LaSc3O6 [R3] was studied in DSH, where its computed electronic band gap equals 7.28 eV.

Within r²SCAN+U, CsWF6 [C2/c] is found to have an E_hull of 13 meV/atom and a density ρ of 4.72 g/cm^3.

WMoTe2Se2 [P-3m1] was studied in r²SCAN+rVV10, where its effective mass of electrons equals 0.47 mₑ.

ZrNi2Si2 [I4/mmm] ((001) in-plane biaxial strain of +1.2%) was studied in WC, where its near-Fermi-level density of states (DOS, window half-width ≈ 0.2 eV) equals 0.551 states/eV per atom.

InAlN2 [Pmc2_1] was studied in r²SCAN, where its computed band gap of the nonpolar reference structure equals 1.47 eV.

CaSn2N2 [R-3m] was studied in HSE06+D3, where its ΔH_f equals -0.39 eV atom⁻¹.

Within GGA-PBEsol, Zn4SnGeO8 [F-43m] is found to have an effective mass of electrons of 0.20 mₑ.

Within HSE06, wurtz-kesterite Ag2ZnSiS4 is found to have a computed electronic band gap of 3.00 eV. Measurements on it find an optical gap of 3.28 eV (at an unstated temperature, by diffuse reflectance spectroscopy).